First-principles data

Within r2SCAN shifted to the HSE06 gap + spin-orbit coupling, BiCl2F (Immm) is found to have an onset of direct absorption at 1 per μm of 3.19 eV, a calculated onset above band gap of 0.39 eV, an onset of direct absorption at 10 per μm of 3.40 eV, a direct absorption at 589 nm of 0.00 per μm and an efficiency of an ideal solar cell 0.5 μm thick by direct absorption of 2.4 %.

Within r2SCAN+rVV10, non-crystalline Al₀.₃₄Ge₀.₃₁Si₀.₃Sr₀.₀₅O₁.₇₈ (remark: a learned potential made the glass) is found to have a mean Born charge (Al) of 2.73 e, a mean Born charge (Ge) of 3.28 e, a mean Born charge (O) of -1.70 e, a mean Born charge (Si) of 3.19 e and a mean Born charge (Sr) of 2.45 e.

Ba₂Pd₆SnGe (C2/m) was studied in DFT-r2SCAN, where its electrons per atom (filled shells, Sn 5p) equals 3.0, its band centre from the Fermi level (filled shells, Sn 5p) equals -2.86 eV, its electrons per atom (filled shells, Ge 4s) equals 1.4, its band centre from the Fermi level (filled shells, Ge 4s) equals -9.24 eV, its electrons per atom (filled shells, Ge 4p) equals 3.0 and its band centre from the Fermi level (filled shells, Ge 4p) equals -3.21 eV.

Within r2SCAN+rVV10, In₂SnS (I-42d) (at 300 K) is found to have a lattice thermal conductivity (a) of 4.4 W/(m K), a lattice thermal conductivity (b) of 4.4 W/(m K) and a lattice thermal conductivity (c) of 4.2 W/(m K).

LaIrZn3 (Cmcm) was studied in DFT-r2SCAN, where its field gradient Vzz (La) equals 8.74 ×10²¹ V/m², its quadrupole coupling size (La) equals 43.5 MHz and its highest NQR line (La) equals 8.37 MHz.

Within MS2, the neutral point defect Hᵢ in ordered PtS₀.₅Se₁.₅ (P3m1) (24-atom cell) is found to have a density of states within about 0.4 eV of the Fermi level of 0.176 states/eV per atom.

Within r2SCAN+U and HSE06, TiVO4 (Cm) is found to have a static dielectric constant of 26.

Within r2SCAN+rVV10, Sr₂MnGaTe₅ (Cmc2₁) is found to have a volume of 32 Å³/atom.

Within DFT-r2SCAN, La₂ScSi₂ (P4/mbm) is found to have a permittivity at 633 nm (ε1) of 5.2 and a permittivity at 633 nm (ε2) of 21.

Within DFT-HSE06, Ti₂NiPtGe₂ (Pm) is found to have a calculated least direct gap of 1.00 eV, a calculated band gap with spin-orbit coupling of 0.69 eV and a calculated least direct gap with spin-orbit coupling of 0.92 eV.

CaMgScIn (F-43m) was studied in DFT-HSE06, where its elastic constant C44 equals 49.87 GPa, its Poisson's ratio (Hill average) equals 0.230, its longitudinal speed of sound in a polycrystal equals 4.877 km/s, its transverse speed of sound in a polycrystal equals 2.889 km/s and its elastic Debye temperature equals 324.1 K.

The (110) surface plane of LiGe (I4₁/a) (top layer Li, then Ge) was studied in DFT-r2SCAN, where its surface energy equals 0.6 J/m2.

Within DFT-r2SCAN, the (110) surface plane of Ta₂Nb₂Ru (I4/mmm) (remark: on (110), O next to Nb and Ta, H to Ta) is found to have a barrier to splitting adsorbed H2O in r2SCAN of 0.18 eV and a transition-state energy for splitting H2O in r2SCAN of -0.68 eV.

BaGdCuO₂(BO₃) (P4bm) was studied in r2SCAN+U, where its mean spins with what they induce (Gd) equals 7 μB and its mean spins with what they induce (Cu) equals 0.70 μB.

Within r2SCAN+rVV10 shifted to the HSE06 gap, KB₅O₇(OH)₂·H₂O (P2₁/c) is found to have an onset of direct absorption at 1 per μm of 8.53 eV, a calculated onset above band gap of 0.36 eV, an onset of direct absorption at 10 per μm of 8.97 eV, a direct absorption at 589 nm of 0.00 per μm and an efficiency of an ideal solar cell 0.5 μm thick by direct absorption of 0.0 %.

Within SevenNet-0 (machine-learned potential), Cs₃SO₄H (P-43m) (remark: without LO-TO splitting) is found to have a highest zone-center phonon frequency of 965 cm-1.

Within DFT-r2SCAN, the neutral point defect V_As (site 1 of 2) in GaAl₂N₂As (P3m1) (48-atom cell) is found to have a mean outward shift of the defect site's first shell of neighbours of -0.311 Å and a largest shift of a host atom of 0.446 Å.

Within r2SCAN+rVV10, NdPO4 (P21/c) is found to have a bulk modulus of 132 GPa. When it is measured, the bulk modulus is 127 GPa (polycrystal).

Within PBE0, Cs₃BaPb₂Po(CO₃)₂F₃ (P3m1) is found to have a formation energy of -2.0 eV/atom.

Within r2SCANh, RbPb₂Cl₅ (P2₁/c) is found to have a calculated least direct gap of 4.83 eV. Experiment gives it a band gap of 4.83 eV (monoclinic).

ZnSnSbAs (R3m) was studied in r2SCAN + spin-orbit coupling (remark: The undoped crystal's own electrons and holes change the coefficient by 10 μV/K or more up to 10¹⁹ per cm³ at 300 K, up to 10²⁰ at 600 K and up to 10²⁰ at 900 K, and the second set's often at heavier doping and lower temperature too. Those values, of which some even have their sign reversed, hang on the overlap, and on giving electrons and holes the same relaxation time. r2SCAN can close a real gap. HSE06 gives these bands a gap of 0.24 eV), where its undoped carriers of each sign (300 K) equals 4.1e+18 per cm³, its undoped carriers of each sign (600 K) equals 1.5e+19 per cm³ and its undoped carriers of each sign (900 K) equals 3.2e+19 per cm³.

La₃Bi₂Te₃ (P4/nmm) (spin-orbit: if heavy) was studied in the Boltzmann equation for a metal (on r2SCAN's electron-phonon coupling, with PBEsol's spin-orbit correction), where its phonon-limited resistivity at 300 K in r2SCAN, with any correction for spin-orbit coupling equals 31.70 μΩ cm, its phonon-limited resistivity at 300 K along the best direction equals 21.15 μΩ cm, its ratio of the highest to the lowest resistivity by direction equals 774.10, its mean free path of electrons at 300 K in r2SCAN, with any correction for spin-orbit coupling equals 12.0 nm, its Drude lifetime of the electrons at 300 K in r2SCAN, with any correction for spin-orbit coupling equals 10.6 fs and its resistivity at 300 K of a square wire 8 nm wide in r2SCAN, with any correction for spin-orbit coupling equals 49.7 μΩ cm.

Ca₃Au₃Al₈ (C2/m) was studied in DFT-r2SCAN, where its calculated band gap equals 0.0 eV.

Within DFT-r2SCAN, Sc2SiBSe (P-6m2) is found to have a shear modulus of 89 GPa and a Young's modulus of 215 GPa.